| Compound | Symmetry | System | Functional | Band gap calculated with the PBEsol functional [eV] | expt. |
|---|---|---|---|---|---|
| YCoGa5 | #123 | compare: unasked | PBEsol | 0.00 | band gap = 0 eV (a metal, no gap) |